{"compound": "potassium strontium bismuth oxide KSr3BiO6", "space_group": "R-3c", "system": "element: Sr", "method": "r2SCAN, harmonic, at constant volume", "harmonic heat capacity at 298 K by r2SCAN [J/(mol K)]": 235}
{"compound": "nickel manganese oxide Ni3MnO4", "space_group": "Cmmm", "method": "r2SCAN+U, quasi-harmonic to first order, at constant pressure, with the electrons' part, if any", "heat capacity at constant pressure at 300 K by r2SCAN+U [J/(mol K)]": 167.2}
{"compound": "wurtzite lanthanum mononitride (LaN)", "space_group": "P63mc", "experiment": "LaN (Fm-3m): heat capacity 11.487 cal/(mol K) (293 K)", "method": "r2SCAN, harmonic, at constant volume", "harmonic heat capacity at 298 K by r2SCAN [J/(mol K)]": 43.6}
{"compound": "fluorite-type AuIn2", "system": "at 2 GPa", "method": "PBEsol", "lowest optical phonon at the zone centre (negative if imaginary) [cm⁻¹]": 125.0, "mean linear thermal expansion coefficient at 300 K [10⁻⁶/K]": 14.38, "mean Grüneisen parameter at 300 K": 1.975, "heat capacity at constant pressure at 300 K [J/(mol K)]": 75.72, "entropy at 298.15 K [J/(mol K)]": 136.11}
{"compound": "potassium indium telluride KInTe2", "space_group": "I4/mcm", "method": "PET-OMAD-S (machine-learned potential)", "lowest optical phonon at the zone centre (negative if imaginary) [cm⁻¹]": 45.97, "mean linear thermal expansion coefficient at 300 K [10⁻⁶/K]": 20.79, "thermal expansion coefficient across the c axis at 300 K [10⁻⁶/K]": 16.47, "thermal expansion coefficient along the c axis at 300 K [10⁻⁶/K]": 29.41, "mean Grüneisen parameter at 300 K": 0.910, "heat capacity at constant pressure at 300 K [J/(mol K)]": 99.36}
{"compound": "intermetallic ScGaAl2", "space_group": "P4/mmm", "method": "a learned potential, harmonic, on a structure that the potential relaxed and DFT didn't", "ratio of the lowest phonon gap's upper edge to its lower (1 if there is no gap) by a learned potential": 1, "zero-point energy by a learned potential [meV per atom]": 39.2, "vibrational entropy at 298 K by a learned potential [J/(mol K)]": 109.2}
{"compound": "BaFe2As2", "space_group": "I4/mmm", "system": "double counting: fixed, kelvin: 600", "experiment": "BaFe2As2 (I4/mmm): Sommerfeld coefficient 5.1 mJ/(mol K²); BaFe2As2 (phase not stated): band gap 0 eV (a metal, no gap)", "method": "PBEsol+DMFT at 600 K with a fixed double counting, paramagnetic", "paramagnet's gap by DMFT [eV]": 0.0, "mass enhancement by DMFT": 3.1, "electronic heat capacity coefficient γ by DMFT, per formula unit [mJ/(mol K²)]": 33.3, "paramagnet's largest lasting local moment along one axis by DMFT [μB]": 1.5, "largest instantaneous local moment along one axis by DMFT [μB]": 2.28}
{"compound": "B1 zirconium monocarbide (ZrC)", "system": "at 1.5 GPa", "experiment": "ZrC (Fm-3m) at ambient pressure: heat capacity 37.9 J/(mol K) (298 K), standard entropy 7.96 cal/(mol K) (single crystal, 298.15 K); ZrC (face-centred cubic, Fm-3m) at ambient pressure: linear thermal expansion coefficient 6.93 10⁻⁶/K", "method": "PBEsol", "mean linear thermal expansion coefficient at 300 K [10⁻⁶/K]": 5.204, "mean Grüneisen parameter at 300 K": 1.542, "heat capacity at constant pressure at 300 K [J/(mol K)]": 37.74, "entropy at 298.15 K [J/(mol K)]": 32.68}
{"compound": "AcAlCl6", "space_group": "C2", "method": "PET-MAD, harmonic, at constant volume, on a structure that the potential relaxed and DFT didn't", "harmonic heat capacity at 298 K by a learned potential [J/(mol K)]": 184.0}
{"compound": "intermetallic Li3IrAl2", "space_group": "P-3m1", "method": "PBEsol, harmonic, at constant volume", "harmonic heat capacity at 298 K by PBEsol [J/(mol K)]": 127.2}
{"compound": "CuPt-ordered InP0.5As0.5", "method": "PET-OMAD-S (machine-learned potential)", "lowest optical phonon at the zone centre (negative if imaginary) [cm⁻¹]": 46.45, "mean linear thermal expansion coefficient at 300 K [10⁻⁶/K]": 5.483, "mean Grüneisen parameter at 300 K": 0.670, "heat capacity at constant pressure at 300 K [J/(mol K)]": 46.62, "entropy at 298.15 K [J/(mol K)]": 70.88}
{"compound": "matlockite-type BaClF", "method": "PET-OMAD-S (machine-learned potential)", "lowest optical phonon at the zone centre (negative if imaginary) [cm⁻¹]": 77.34, "mean linear thermal expansion coefficient at 300 K [10⁻⁶/K]": 23.18, "thermal expansion coefficient across the c axis at 300 K [10⁻⁶/K]": 25.25, "thermal expansion coefficient along the c axis at 300 K [10⁻⁶/K]": 19.05, "mean Grüneisen parameter at 300 K": 1.792, "heat capacity at constant pressure at 300 K [J/(mol K)]": 73.77}